Simulation summary

Sb<sub>2</sub>TeSe<sub>2</sub> (space group Pnma, #62)
functional: HSE06
computed least direct gap: 1.10 eV

Rb<sub>3</sub>CaMg<sub>2</sub>Br<sub>9</sub> (space group P-3m1, #164)
functional: HSE06
computed least direct gap: 4.99 eV
computed band gap with spin-orbit coupling: 4.71 eV
computed least direct gap with spin-orbit coupling: 4.93 eV

MgCdSi<sub>2</sub>As<sub>4</sub> (space group I-4, #82)
functional: GW (G0W0@r²SCAN)
computed least direct gap: 2.12 eV
quasiparticle weight at valence top: 0.77
quasiparticle weight at conduction bottom: 0.79
computed band gap with spin-orbit coupling: 2.04 eV
computed least direct gap with spin-orbit coupling: 2.07 eV

MgScSbO<sub>5</sub> (space group P2<sub>1</sub>/c, #14)
functional: r²SCAN+rVV10
computed least direct gap: 4.26 eV

Ca<sub>3</sub>Mg<sub>2</sub>As<sub>2</sub>S<sub>2</sub> (space group P-3m1, #164)
functional: r²SCAN
computed least direct gap: 2.36 eV

ilmenite-type NiMnO<sub>3</sub> (space group R-3, #148)
functional: GW (G0W0@r²SCAN)
computed least direct gap: 2.48 eV
computed band gap with spin-orbit coupling: 2.41 eV
distance between the two spins' valence tops: 0.27 eV
distance between the two spins' conduction bottoms: 0.11 eV
quasiparticle weight at valence top: 0.64
quasiparticle weight at conduction bottom: 0.67
measured: NiMnO3 (rhombohedral, R-3): band gap = 2.2 eV (nanostructure, UV-visible absorption)

Mg<sub>2</sub>GaO<sub>2</sub>(BO<sub>3</sub>) (space group Pbam, #55)
functional: r²SCAN
computed least direct gap: 5.06 eV

Ba<sub>3</sub>PtZrSe<sub>3</sub>S<sub>3</sub> (space group Cc, #9)
functional: HSE06
computed least direct gap: 2.43 eV

Ni2SiO4 (space group Pnma)
functional: HSE06
computed least direct gap: 5.17 eV
density: 4.90 g/cm³
energy above competing phases: -11 meV/atom
measured: density = 4.933 g/cm³ (olivine, single crystal, 298 K)

Dy5Mn2O12 (space group C2/m)
functional: HSE06
remark: 4f levels left out
computed least direct gap: 0.17 eV

NaTl3U2S6 (space group C2/m)
functional: HSE06
computed least direct gap: 1.98 eV

MgGe(SO4)3 (space group R3c)
functional: r²SCAN
computed least direct gap: 3.62 eV

CaAu<sub>2</sub>F<sub>8</sub> (space group I422, #97)
functional: HSE06
computed least direct gap: 4.19 eV
computed band gap with spin-orbit coupling: 4.16 eV
computed least direct gap with spin-orbit coupling: 4.16 eV

W<sub>3</sub>O<sub>5</sub> (space group Pnnm, #58)
functional: HSE06
computed least direct gap: 0.83 eV
density: 10.56 g/cm³

RbAuNpTe<sub>3</sub> (space group Cmcm, #63)
functional: r²SCAN+rVV10
computed least direct gap: 0.64 eV
computed band gap with spin-orbit coupling: 0.59 eV

BaSnF4 (space group R-3m, No. 166)
functional: r²SCAN
computed least direct gap: 4.28 eV
computed band gap with spin-orbit coupling: 4.00 eV

FrRbH2 (space group P4/mmm)
functional: HSE06
computed least direct gap: 2.79 eV
computed band gap with spin-orbit coupling: 2.70 eV
computed least direct gap with spin-orbit coupling: 2.70 eV

Cs3AlTe3 (space group P21/c)
functional: r²SCAN+rVV10
computed least direct gap: 2.70 eV
computed band gap with spin-orbit coupling: 2.53 eV

C12H13IN2O4 (space group P21)
functional: HSE06
computed least direct gap: 3.92 eV
computed band gap with spin-orbit coupling: 3.52 eV
computed least direct gap with spin-orbit coupling: 3.90 eV

CuInTe2 (space group I-42d)
functional: HSEsol
computed least direct gap: 1.05 eV
computed band gap with spin-orbit coupling: 0.79 eV
density: 6.11 g/cm³
energy above competing phases: -64 meV/atom
measured: band gap = 0.95 eV (chalcopyrite, 298 K), band gap = 1.06 eV, density = 6.02 g/cm³ (298 K)

RbNaZn<sub>2</sub>Br<sub>6</sub> (space group C2/c, #15)
functional: HSE06
computed least direct gap: 4.69 eV
computed band gap with spin-orbit coupling: 4.61 eV

RbPu<sub>2</sub>F<sub>8</sub> (space group C2/m, #12)
functional: HSE06
computed least direct gap: 0.38 eV

MgHfSe3 (space group Cmc21)
functional: r²SCAN+rVV10
computed least direct gap: 1.66 eV
computed band gap with spin-orbit coupling: 1.57 eV

LuN (space group Fm-3m)
functional: r²SCAN0
computed least direct gap: 2.56 eV
measured: smallest direct gap = 1.6 eV (optical interband edge)